Formula	Symmetry	System	Theory	Result	observed
cubic rhenium trioxide (ReO3)	-	-	r2SCAN, harmonic	upper edge divided by lower edge of the lowest-frequency gap in the r2SCAN phonon spectrum (set to 1 without a gap) 1.25; zero-point energy (ZPE) calculated with r2SCAN 77.7 meV per atom; vibrational contribution to the entropy at 298 K using the r²SCAN functional 65.6 J/(mol K); harmonic heat capacity CV at 298 K (r2SCAN) 70.8 J/(mol K)	standard entropy = 69.24 J/(mol K) (298 K, low-temperature calorimetry), heat capacity = 74.4 J/(mol K) (298 K)
K2Sr2PbO5	P-1	-	a learned potential, quasi-harmonic to first order, at constant pressure, on a structure that the potential relaxed and DFT didn't	heat capacity at constant pressure at 300 K by a learned potential 223 J/(mol K)	-
fergusonite lanthanum niobate (LaNbO4)	-	-	GGA-PBEsol	lowest zone-center optical phonon frequency (negative if imaginary) 112.3 cm⁻¹; directionally averaged linear coefficient of thermal expansion (CTE) at 300 K 10.87 10⁻⁶/K; heat-capacity-weighted average of the mode Grüneisen parameters at 300 K 1.712; isobaric heat capacity Cp at T = 300 K 119.04 J/(mol K); S_298.15 124.26 J/(mol K)	linear thermal expansion coefficient = 14 10⁻⁶/K (fergusonite, 298 to 773 K, undoped, on cooling, dilatometry)
tetragonal LaRhIn5	P4/mmm, tetragonal	element: In	PBEsol, harmonic	edge ratio ν_high/ν_low of the lowest-frequency vibrational band gap calculated with PBEsol (1 if no gap opens) 1; zero-point vibrational energy calculated with PBEsol 20.8 meV per atom; S_vib (298 K, PBEsol) 298.2 J/(mol K); vibrational heat capacity at 298 K from PBEsol harmonic phonon calculations 170.1 J/(mol K); PBEsol indium phonon band center 104 cm⁻¹; single-axis r.m.s. vibration amplitude of indium at 298 K calculated with the PBEsol functional 0.099 Å	-
tetragonal K2PtO	P4/mmm, tetragonal	-	PBEsol, harmonic	edge ratio ν_high/ν_low of the lowest-frequency vibrational band gap calculated with PBEsol (1 if no gap opens) 1.25; zero-point vibrational energy calculated with PBEsol 30.3 meV per atom; S_vib (298 K, PBEsol) 167.6 J/(mol K); vibrational heat capacity at 298 K from PBEsol harmonic phonon calculations 92.0 J/(mol K)	-
monoclinic InSiI5	C2/c, monoclinic	-	PET-MAD, harmonic, at constant volume, on a structure that the potential relaxed and DFT didn't	harmonic heat capacity at 298 K by a learned potential 166.6 J/(mol K)	-
trigonal GaAl2N3	P3m1, trigonal	-	GGA-PBEsol	S_298.15 74.22 J/(mol K)	-
trigonal HgZnS2	P3m1, trigonal	-	PET-OMAD-S (machine-learned potential)	S_298.15 148.16 J/(mol K)	-
orthorhombic RuOsAl4	Cmmm, orthorhombic	-	GGA-PBEsol	directionally averaged linear coefficient of thermal expansion (CTE) at 300 K 7.621 10⁻⁶/K; heat-capacity-weighted average of the mode Grüneisen parameters at 300 K 1.683; isobaric heat capacity Cp at T = 300 K 130.20 J/(mol K); S_298.15 134.76 J/(mol K)	-
monoclinic CoNbO4	C2/m, monoclinic	-	PET-OMAD, quasi-harmonic to first order, at constant pressure (on a structure that the potential relaxed and DFT didn't)	heat capacity at constant pressure at 300 K by a learned potential 108.0 J/(mol K)	-
cubic Mn7ThO12	Im-3, cubic	-	PBEsol, harmonic, at constant volume	vibrational heat capacity at 298 K from PBEsol harmonic phonon calculations 400 J/(mol K)	-
In2GaP3	I-4m2	-	GGA-PBEsol	lowest zone-center optical phonon frequency (negative if imaginary) 61.57 cm⁻¹; directionally averaged linear coefficient of thermal expansion (CTE) at 300 K 4.735 10⁻⁶/K; heat-capacity-weighted average of the mode Grüneisen parameters at 300 K 0.642; isobaric heat capacity Cp at T = 300 K 134.76 J/(mol K); S_298.15 182.70 J/(mol K)	-